We ran PBEsol+DMFT at 600 K with a fixed double counting on Ti₁₂Mn₁₂C₅ [F4̄3m, No. 216] (double counting: fixed, bands: pbesol, kelvin: 600) and found that its magnetic-ion contribution to the states at the poorer edge of the DMFT gap (0 if there is no gap or a wide band sets it) is 0.00 % and its electronic heat capacity coefficient by DMFT is 220 mJ/(mol K²). When Ta3Mo2Rh [P4/mmm] is calculated with PBEsol+DMFT, the γel is 10.710 mJ/(mol K²). We ran PBEsol+DMFT on VMoNi₈ [P4/m, No. 83] and found that its γel is 34.86 mJ/(mol K²). When RbCuMnSe₂S [P2₁/m, No. 11] is calculated with r2SCAN, the E_hull is 36 meV atom⁻¹, the E_coh per atom is 3.47 eV atom⁻¹, the N(EF) is 0.32 per eV per atom, the unrenormalised electronic heat capacity coefficient is 4.50 mJ/(mol K²) and the ρ_calc is 4.64 g/cm3. When Cu₂ZnGeO₄ [I4̄2d, No. 122] is calculated with r2SCAN, harmonic, the upper edge divided by lower edge of the lowest-frequency gap in the r2SCAN phonon spectrum (set to 1 without a gap) is 1.45, the zero-point energy (r2SCAN) is 63.6 meV atom⁻¹ and the r2SCAN vibrational entropy at 298 K is 193.6 J/(mol K). We ran r2SCAN on Y₆SnP₂S₃ [C2/m, No. 12] and found that its E_hull is 51 meV atom⁻¹, its E_coh per atom is 5.54 eV atom⁻¹, its N(EF) is 0.29 per eV per atom, its unrenormalised electronic heat capacity coefficient is 8.4 mJ/(mol K²), its ρ_calc is 4.81 g/cm3 and its SOC-corrected formation energy is -1.908 eV atom⁻¹. We ran r2SCAN on Sr₂PdGe [Amm2, No. 38] and found that its E_hull is 50 meV atom⁻¹, its E_coh per atom is 3.56 eV atom⁻¹, its N(EF) is 0.51 per eV per atom, its unrenormalised electronic heat capacity coefficient is 4.80 mJ/(mol K²) and its ρ_calc is 5.07 g/cm3. We ran r2SCAN on alpha-titanium (Ti) and found that its S_vib at 50 K is 1.7 J/(mol K), its S_vib at 100 K is 8.1 J/(mol K), its S_vib at 200 K is 20.6 J/(mol K), its S_vib at 298 K is 29.5 J/(mol K), its S_vib at 600 K is 46.2 J/(mol K) and its S_vib at 1000 K is 58.8 J/(mol K). In the lab, it shows a standard entropy of 30.7 J/(mol K) (298.15 K, evaluated compilation). When BaV₂F₁₂ [Fd3̄, No. 203] is calculated with a learned potential, harmonic, at constant volume, without any electrons' part, on a structure that the potential relaxed and DFT didn't, the constant-volume heat capacity CV at 298 K (MLIP, harmonic approximation) is 298 J/(mol K). When Cu5Ge2Se7 [C2] is calculated with r2SCAN, the E_hull is 0.0 meV atom⁻¹, the E_coh per atom is 3.52 eV atom⁻¹, the N(EF) is 0.36 per eV per atom, the unrenormalised electronic heat capacity coefficient is 11.9 mJ/(mol K²) and the ρ_calc is 5.67 g/cm3. When Co₃Si₂ [R3̄m, No. 166] is calculated with PBEsol+DMFT, the γel is 22.555 mJ/(mol K²). When RbAgScBr₆ [P312, No. 149] is calculated with r2SCAN+rVV10, the E_hull is 83 meV atom⁻¹, the E_coh per atom is 3.27 eV atom⁻¹, the N(EF) is 0.74 per eV per atom, the unrenormalised electronic heat capacity coefficient is 15.66 mJ/(mol K²) and the ρ_calc is 3.89 g/cm3. When SrHgSn [P6₃mc, No. 186] is calculated with r2SCAN, the E_hull is 0.0 meV atom⁻¹, the E_coh per atom is 2.48 eV atom⁻¹, the N(EF) is 0.08 per eV per atom, the unrenormalised electronic heat capacity coefficient is 0.57 mJ/(mol K²), the ρ_calc is 7.69 g/cm3 and the SOC-corrected formation energy is -0.677 eV atom⁻¹. We ran r2SCAN+rVV10 on N₀.₅₅Si₀.₃B₀.₁₅ glass (mass density 2.854 g cm⁻³) (remark: a learned potential made the glass) and found that its vibrational entropy S_vib at room temperature is 1.080 k_B per atom and its zero-point vibrational energy (ZPVE) is 120 meV atom⁻¹. When Ti₆Sn₂C [Fm3̄m, No. 225] is calculated with r2SCAN, the E_hull is 28 meV atom⁻¹, the E_coh per atom is 5.21 eV atom⁻¹, the N(EF) is 0.34 per eV per atom, the unrenormalised electronic heat capacity coefficient is 7.20 mJ/(mol K²), the ρ_calc is 6.08 g/cm3 and the SOC-corrected formation energy is -0.519 eV atom⁻¹. When IrZn₃ [I4/mmm, No. 139] is calculated with r2SCAN, the E_hull is 10 meV atom⁻¹, the E_coh per atom is 3.15 eV atom⁻¹, the N(EF) is 0.31 per eV per atom, the unrenormalised electronic heat capacity coefficient is 2.92 mJ/(mol K²), the ρ_calc is 11.88 g/cm3 and the SOC-corrected formation energy is -0.254 eV atom⁻¹.